Computed values

| crystal | space group | case | experiment | theory | remark | result |
|---|---|---|---|---|---|---|
| K3NaCd2F9 | P-3m1 | - | - | r²SCAN | - | site moments (Cd) 0.13 μB |
| cesium tribromide | #166 | - | CsBr3 (Pnma): formation enthalpy = -432.6 kJ/mol, or -1.121 eV/atom (298.15 K, National Bureau of Standards evaluation of measurements) | PBEsol | - | formation energy -1.14 eV/atom |
| chalcopyrite cadmium silicon arsenide | - | - | formation enthalpy = -74.5 kJ/mol | HSE06 | - | formation energy -0.19 eV/atom |
| MgNiGa2 | #63 | - | - | r²SCAN | - | field gradient Vzz (Mg) -1.77 ×10²¹ V/m²; field gradient's asymmetry (Mg) 0.98; quadrupole coupling size (Mg) 8.52 MHz; highest NQR line (Mg) 2.26 MHz; field gradient Vzz (Ni) 1.13 ×10²¹ V/m²; field gradient's asymmetry (Ni) 0.23 |
| Ni2Rh3O8 | #166 | - | - | r2SCAN+U | - | volume 11.6 Å³/atom |
| ZrNbCu2Ge4 | P4mm | - | - | r²SCAN | - | quadrupole coupling size (Nb) 27.1 MHz; highest NQR line (Nb) 4.51 MHz; field gradient Vzz (Cu) 1.70 ×10²¹ V/m²; field gradient's asymmetry (Cu) 0.03; quadrupole coupling size (Cu) 9.03 MHz; highest NQR line (Cu) 4.52 MHz |
| Zr3CoGa | C2/m | - | - | r²SCAN | - | quadrupole coupling size (Ga) 4.67 MHz; highest NQR line (Ga) 2.66 MHz |
| Hg2SnGeSb3P | #1 | same cell size and shape as Hg2SnGeAs3P | - | r²SCAN | doubtful: the gap is so narrow that the bands may be crossed or inverted | calculated band gap 0.09 eV |
| ordered Zr0.125Ti0.875N | #225 | T/K = 300 | - | r²SCAN | - | median free path (heat carriers) 210 nm; median speed (heat carriers) 5.2 km/s; median lifetime (heat carriers) 36 ps |
| β-strontium cyanamide | - | - | - | vdW-DF2 | - | calculated least direct gap 3.65 eV |
| SrYAu2Cu2 | #164 | - | - | PBEsol | - | lowest optical phonon at the zone centre (negative if imaginary) 63.13 cm⁻¹ |
| Hf3Pt2Si3 | #63 | - | - | r²SCAN | - | plasma frequency 3.36 eV; rms Fermi velocity 4.49 ×10⁵ m/s; resistivity times mean free path 20.8 ×10⁻¹⁶ Ω m²; lowest plasma frequency 2.86 eV; highest plasma frequency 3.88 eV; resistivity times mean free path along best axis 16.4 ×10⁻¹⁶ Ω m² |
| lead aluminate(1 2 0) surface | #40 | top layer a half-occupied layer of O, then O and Al | - | r²SCAN | - | mean surface energy 1.42 J/m²; filled surface states above valence top 0.95 eV; empty surface states below conduction bottom 0.18 eV; mean tensile surface stress averaged over directions -0.6 N/m |
| SrPdSi3 | #107 | neutral Si vacancy, 4b site (0, 0.5, 0.24), under Si-rich conditions | - | r²SCAN | - | unrelaxed formation energy 1.08 eV; change of net moment 0.0 μB |
| Zr5Sn | #65 | - | - | r²SCAN | - | colour CIELAB (L*) 78; colour CIELAB (a*) -1; colour CIELAB (b*) -3; colour CIELAB (C*) 3 |
| Sr2NiAsO6 | #225 | - | - | r2SCAN+U | - | log moment slope with log volume 0.06; hydrostatic bulk modulus 141 GPa |
| HfTi2Cr2N5 | #160 | (10-10)-plane biaxial strain: -1.2% | - | r²SCAN | - | lattice constant a 3.049 Å; lattice constant c 35.85 Å; density 7.812 g/cm³; mean distance to the nearest neighbour 2.095 Å; shortest distance from Cr to its first shell of neighbours 2.051 Å; longest distance from Cr to its first shell of neighbours 2.126 Å |
| Mn2Ga2AlIn | Pmm2 | Pmm2 order with 100% unlike pairs | - | HSE06 | - | magnetic moment 0.98 μB/atom |
| BaAu2ZnAl | I-4m2 | - | - | r²SCAN | - | reflectance (450 nm) 64 %; reflectance (550 nm) 63 %; reflectance (633 nm) 66 %; reflectance (650 nm) 66 % |
| post-perovskite MgGeO3 | Cmcm | interstitial Ge, in the growth that favours it most | - | r2SCAN with HSE06 band edges | further charges may be stable | formation energy with Fermi level in mid gap 4.59 eV |
| keutschite (AgCu2AsS4) | - | Cu on the Ag site, at the chemical potential limit most favorable to the defect | - | r2SCAN with HSE06 band edges | - | formation energy with Fermi level in mid gap 0.20 eV |
| CoFe | #12 | +3% (001) biaxial strain, out-of-plane dimension fixed | CoFe (Pm-3m): net moment = 2.42 μB/atom (at room temperature, by vibrating sample magnetometry, on an annealed powder) | PBEsol | doubtful | magnetic moment 0.95 μB/atom |
| Rb2MnHgCl6 | R-3 | (10-10) surface, 8.4 Å film | - | r²SCAN | not the ground state | surface energy 0.14 J/m2 |
| MgCN2 (01-12) with a SrO (100) overlayer | - | - | - | r2SCAN+rVV10 with HSE06 band edges | - | valence offset (film less substrate) 0.564 eV; conduction offset (film less substrate) 0.313 eV |
| H2CuFe2As2O10 | #2 | neutral Cu interstitial, simulation box of 34 atoms | - | AK13 | not the ground state | net spin moment of the cell 21 μB; largest spin moment on one atom 4.087 μB |
| NaLi3MoO5 | P-1 | (001) surface | - | r2SCAN+U | - | surface energy 0.61 J/m2 |
| Sr3CaPa2N6 | C2/m | - | - | r²SCAN | - | volume 16.8 Å³/atom |
| Zn5Ga8Al | I-4 | - | - | r²SCAN | - | formation energy 0.09 eV/atom |
| LuGaO3 | #185 | negative charge carriers (e⁻) | - | HSE06 with spin–orbit coupling | - | Seebeck coefficient at 300 K (doping 1e+18 per cm³) -364 μV/K; Seebeck coefficient at 300 K (doping 1e+19 per cm³) -175 μV/K; Seebeck coefficient at 300 K (doping 1e+20 per cm³) -51 μV/K |
| AlInAs2 (100) [zincblende (110)] with a CuAlTe2 (110) overlayer, fit 3 | - | - | - | r2SCAN+rVV10 | this method missed its lab check | valence offset (film less substrate) 0.39 eV; conduction offset (film less substrate) 0.82 eV |
| Mg2Pd2Ga | Immm | - | - | r²SCAN | - | elastic constant (C44) 11.7 GPa; elastic constant (C55) 22.2 GPa; elastic constant (C66) 53.0 GPa |
| KBaHf2O6 | #225 | - | - | HSE06 | - | volume 14.5 Å³/atom |